[r2SCAN meta-GGA] La2Fe14C [P42/mnm]: energy above hull = 74 meV/atom, cohesive energy = 4.72 eV/atom, states at Fermi level = 0.57 per eV per atom, unenhanced Sommerfeld coefficient = 22.8 mJ/(mol K²), density = 7.51 g/cm³
[r2SCAN meta-GGA] HoRu2SiC [Cmcm]: energy above hull = 0.0 meV/atom, states at Fermi level = 0.44 per eV per atom, unenhanced Sommerfeld coefficient = 5.15 mJ/(mol K²), density = 9.14 g/cm³
[r2SCAN meta-GGA] Nb2Ge [P4/nmm]: energy above hull = 83 meV/atom, cohesive energy = 6.01 eV/atom, states at Fermi level = 0.52 per eV per atom, unenhanced Sommerfeld coefficient = 3.69 mJ/(mol K²), density = 8.32 g/cm³
[r2SCAN meta-GGA] Zr11Co4Zn9 [Cmmm]: energy above hull = 8 meV/atom, cohesive energy = 4.27 eV/atom, states at Fermi level = 0.55 per eV per atom, unenhanced Sommerfeld coefficient = 31.2 mJ/(mol K²), density = 7.28 g/cm³
[r2SCAN meta-GGA] Pd9AuGa2 [P4/mmm]: energy above hull = 36 meV/atom, cohesive energy = 4.16 eV/atom, states at Fermi level = 0.73 per eV per atom, unenhanced Sommerfeld coefficient = 20.5 mJ/(mol K²), density = 11.99 g/cm³, formation energy with spin-orbit coupling = -0.328 eV/atom
[PBEsol+DMFT] V4SnO2Se [P-6m2]: electronic heat capacity coefficient γ = 9.512 mJ/(mol K²)
[r2SCAN meta-GGA] Mg2TiSiN4 [Pmn21]: vibrational entropy (50 K) = 2.4 J/(mol K), vibrational entropy (100 K) = 14.4 J/(mol K), vibrational entropy (200 K) = 56.0 J/(mol K), vibrational entropy (298 K) = 100.8 J/(mol K), vibrational entropy (600 K) = 209.6 J/(mol K), vibrational entropy (1000 K) = 304.0 J/(mol K)
[r2SCAN+rVV10] Sr2RhSb2 [C2/m]: energy above hull = 80 meV/atom, cohesive energy = 4.00 eV/atom, states at Fermi level = 0.62 per eV per atom, unenhanced Sommerfeld coefficient = 7.25 mJ/(mol K²), density = 6.09 g/cm³, formation energy with spin-orbit coupling = -0.943 eV/atom
[r2SCAN meta-GGA] Cu2TiSn [P63/mmc]: energy above hull = 69 meV/atom, cohesive energy = 4.05 eV/atom, states at Fermi level = 0.32 per eV per atom, unenhanced Sommerfeld coefficient = 3.00 mJ/(mol K²), density = 7.82 g/cm³, formation energy with spin-orbit coupling = -0.115 eV/atom
[r2SCAN meta-GGA] Zr3Rh2Sn3 [P-62m]: energy above hull = 89 meV/atom, cohesive energy = 5.41 eV/atom, states at Fermi level = 0.58 per eV per atom, unenhanced Sommerfeld coefficient = 10.96 mJ/(mol K²), density = 8.60 g/cm³, formation energy with spin-orbit coupling = -0.688 eV/atom
[PBEsol+DMFT] BaIrRhO6 [P-31m]: electronic heat capacity coefficient γ = 23.706 mJ/(mol K²)
[r2SCAN meta-GGA] CaCuSn2 [Cmcm]: energy above hull = 78 meV/atom, cohesive energy = 3.46 eV/atom, states at Fermi level = 0.32 per eV per atom, unenhanced Sommerfeld coefficient = 3.00 mJ/(mol K²), density = 6.12 g/cm³, formation energy with spin-orbit coupling = -0.338 eV/atom
[r2SCAN meta-GGA] Ba3V2O3S4 [P63]: volume at 300 K = 22.71 Å³/atom, density at 300 K = 4.21 g/cm³, static bulk modulus = 49 GPa, bulk modulus at 0 K = 48 GPa, bulk modulus at 300 K = 46 GPa, heat capacity at constant pressure at 300 K = 264 J/(mol K) [measured: volume = 22.12 Å³/atom (293 K, diffraction)]
[PBEsol+DMFT] CoPt7 [I4/mmm], +0.8% biaxial strain in the (001) plane: electronic heat capacity coefficient γ = 109.92 mJ/(mol K²)
[r2SCAN+rVV10] NiAs-type ScTe: energy above hull = 0.0 meV/atom, cohesive energy = 4.72 eV/atom, states at Fermi level = 0.68 per eV per atom, unenhanced Sommerfeld coefficient = 3.20 mJ/(mol K²), density = 5.66 g/cm³, formation energy with spin-orbit coupling = -1.353 eV/atom [measured: density = 5.65 g/cm³ (hexagonal, 298 K)]
[PBEsol+DMFT] HfRh3 [R-3m]: electronic heat capacity coefficient γ = 8.776 mJ/(mol K²) [measured: HfRh3 (Pm-3m): Sommerfeld coefficient = 10.16 mJ/(mol K²) (annealed 3 h at 1700 C, low-temperature specific heat)]
[PBEsol+DMFT] RhCo6Pt [P4/mmm], -4.5% biaxial strain in the (100) plane: electronic heat capacity coefficient γ = 95.12 mJ/(mol K²)
[PBEsol+DMFT] BaAg2VS4 [I222]: electronic heat capacity coefficient γ = 47.272 mJ/(mol K²)
[r2SCAN meta-GGA] Ga4B6O15 [R3]: isochoric heat capacity (50 K) = 32 J/(mol K), isochoric heat capacity (100 K) = 120 J/(mol K), isochoric heat capacity (200 K) = 265 J/(mol K), isochoric heat capacity (298 K) = 362 J/(mol K), isochoric heat capacity (600 K) = 512 J/(mol K), isochoric heat capacity (1000 K) = 575 J/(mol K)
[r2SCAN+U] SrCo3(CO3)4 [R3]: vibrational entropy (50 K) = 26 J/(mol K), vibrational entropy (100 K) = 94 J/(mol K), vibrational entropy (200 K) = 234 J/(mol K), vibrational entropy (298 K) = 348 J/(mol K), vibrational entropy (600 K) = 604 J/(mol K), vibrational entropy (1000 K) = 828 J/(mol K)
[r2SCAN meta-GGA] Nb3VGa2C2 [P3m1]: energy above hull = 23 meV/atom, cohesive energy = 6.19 eV/atom, states at Fermi level = 0.46 per eV per atom, unenhanced Sommerfeld coefficient = 8.64 mJ/(mol K²), density = 7.41 g/cm³
[r2SCAN meta-GGA] Li2ScSbO [P4/mmm]: energy above hull = 61 meV/atom, cohesive energy = 4.28 eV/atom, states at Fermi level = 0.02 per eV per atom, unenhanced Sommerfeld coefficient = 0.25 mJ/(mol K²), density = 4.37 g/cm³, formation energy with spin-orbit coupling = -1.771 eV/atom
[r2SCAN meta-GGA] LaMgZn2 [P63/mmc]: energy above hull = 0.0 meV/atom, cohesive energy = 2.49 eV/atom, states at Fermi level = 0.37 per eV per atom, unenhanced Sommerfeld coefficient = 3.48 mJ/(mol K²), density = 5.43 g/cm³ [measured: LaMgZn2 (phase not stated): Sommerfeld coefficient = 5.4 mJ/(mol K²) (polycrystal, specific heat)]
[PET-OMat, harmonic, at constant volume, on a structure that the potential relaxed and DFT didn't] Bi2CrS4 [P21/m]: harmonic heat capacity at 298 K by a learned potential = 162.4 J/(mol K)
[PBEsol+DMFT] orthorhombic LaTiO3 [Pnma], (100) surface, 5.6 Å film: electronic heat capacity coefficient γ = 7.860 mJ/(mol K²)
[PBEsol+DMFT] Ca2RhZn3 [P63/mmc], (10-10) face, 9.2 Å film: electronic heat capacity coefficient γ = 6.198 mJ/(mol K²)
[PBEsol+DMFT] Co4SiGe [Pmc21]: electronic heat capacity coefficient γ = 31.008 mJ/(mol K²)
[DFT (PBEsol)] zinc-blende CdSe: mean Grüneisen parameter at 300 K = 0.437, heat capacity at constant pressure at 300 K = 48.20 J/(mol K), entropy at 298.15 K = 86.24 J/(mol K) [measured: CdSe (hexagonal, P63mc): standard entropy = 83.3 J/(mol K) (298 K); CdSe (α, P63mc): heat capacity = 49.43 J/(mol K) (298 K)]
[r2SCAN meta-GGA] La6CoIr2Pd [R3]: energy above hull = 89 meV/atom, cohesive energy = 5.17 eV/atom, states at Fermi level = 0.68 per eV per atom, unenhanced Sommerfeld coefficient = 16.0 mJ/(mol K²), density = 7.76 g/cm³, formation energy with spin-orbit coupling = -0.490 eV/atom
[r2SCAN meta-GGA] VRh4Ge2 [R-3m]: energy above hull = 36 meV/atom, cohesive energy = 5.37 eV/atom, states at Fermi level = 0.26 per eV per atom, unenhanced Sommerfeld coefficient = 4.27 mJ/(mol K²), density = 9.86 g/cm³
[r2SCAN meta-GGA] NbFeRhZn [F-43m]: energy above hull = 103 meV/atom, cohesive energy = 4.75 eV/atom, states at Fermi level = 0.54 per eV per atom, unenhanced Sommerfeld coefficient = 5.12 mJ/(mol K²), density = 9.35 g/cm³
[r2SCAN meta-GGA] TaNi2Rh [P4/mmm]: energy above hull = 2 meV/atom, cohesive energy = 6.12 eV/atom, states at Fermi level = 0.15 per eV per atom, unenhanced Sommerfeld coefficient = 1.44 mJ/(mol K²), density = 12.94 g/cm³, formation energy with spin-orbit coupling = -0.450 eV/atom